1. rutile-type zinc difluoride: r2SCAN+rVV10 average volume per atom 11.4 Å3/atom; vs expt.: volume = 11.55 Å³/atom (diffraction)
2. strontium bismuth selenide (Sr3Bi2Se6) (R-3m, rhombohedral), -1% uniaxial strain along [1-100]: rVV10 lowest q = 0 optical phonon frequency ν_opt (minus sign if imaginary) 23.93 1/cm
3. AlB2-type scandium diboride, (11-22) surface: DFT (r2SCAN) surface energy γ 2.72 J/m²
4. silver bismuth chromium oxide (AgBiCr2O8) (I-4, tetragonal), antisite Bi on the Ag sublattice: r2SCAN with HSE06 band edges (remark: further charges may be stable; By its imaginary polar vibration the perfect crystal would distort at 0 K, and these numbers are for the undistorted form) N_unpaired (q = +2) 0.00, N_unpaired (q = +1) 1
5. HfMoSn (I4/mmm): r2SCAN+SOC ΔH_f -0.17 eV per atom
6. intermetallic Nb2IrGa (Pmmm, orthorhombic): DFT (r2SCAN) C11 410 GPa, C12 141 GPa, C13 93.1 GPa, C22 335 GPa, C23 191 GPa, C33 325 GPa
7. NiMnSb (100) [F-43m] on a BP (110) [F-43m] substrate: r2SCAN+rVV10 minimum interfacial distance 1.95 Å, dipole-induced potential shift at the interface -1.65 eV
8. Y6NS5 (C2/m, monoclinic): DFT (r2SCAN) C46 27.8 GPa